Simulation summary

1. Y3C (C2/m): r2SCAN+D4 mean surface energy of the equilibrium shape 1.04 J/m², share of the equilibrium shape on its main form of face 25 %, flatness of the equilibrium shape 1.17, elongation of the equilibrium shape 1.02, sphericity of the equilibrium shape 0.94, formation energy of a 5 nm particle -0.049 eV per atom
2. CsSmMnSe3 (No. 63): DFT-r2SCAN volume 32.1 Å³ per atom [experiment: volume = 31.32 Å³/atom (153 K, diffraction)]
3. EuBi2O4Cl (No. 123), for T = 300 K: DFT-r2SCAN frequency below which heat is carried in 100 nm grains (50%) 74 cm-1, frequency below which heat is carried in 100 nm grains (90%) 325 cm-1
4. PtTe (R-3m), dilute Sn solute: r2SCAN+rVV10 (remark: it replaces Te; with a chemical potential of -0.73 eV for the replaced atom) heat of solution from its element -0.51 eV
5. La6RhTe2 (P-62m): r2SCAN+rVV10 net spin moment (with spin-orbit coupling) 1.11 μB per formula unit
6. TiV2WN2 (No. 44): PET-OMAD-S (machine-learned potential) lowest optical phonon at the zone centre (negative if imaginary) -53.29 cm⁻¹
7. Cs16Li16Co7BO32 (P1): DFT-HSE06 density 4.42 g/cm³, energy above competing phases 27 meV/atom
8. LaGeF7 (No. 14): DFT-r2SCAN electron density of states mass 35 m_e, effective density of conduction states at 300 K 5.2e+21 per cm³, distance to the next conduction band 0.00 eV, hole mass 16 m_e, hole density of states mass 15 m_e, effective density of valence states at 300 K 1.5e+21 per cm³
9. La2YRhO6 (No. 14), self-trapped electron polaron: DFT-r2SCAN trapping energy 0.75 eV, level below conduction band 1.81 eV, distortion energy 1.06 eV, hopping barrier 0.43 eV
10. CdSiAsP (No. 9): HSE06+SOC undoped Seebeck coefficient with scattering by density of states (900 K) -599 μV/K
11. RuAl (100) on top of BaZrO3 (100): r2SCAN+rVV10 (remark: this method failed a lab check: work of separation) work of separation 3.02 J/m²
12. MgCdPu2O8 (No. 65): r2SCAN shifted to the HSE06 gap calculated onset above band gap 0.02 eV, onset of direct absorption at 10 per μm 2.44 eV, direct absorption at 589 nm 0.00 per μm, efficiency of an ideal solar cell 0.5 μm thick by direct absorption 13.6 %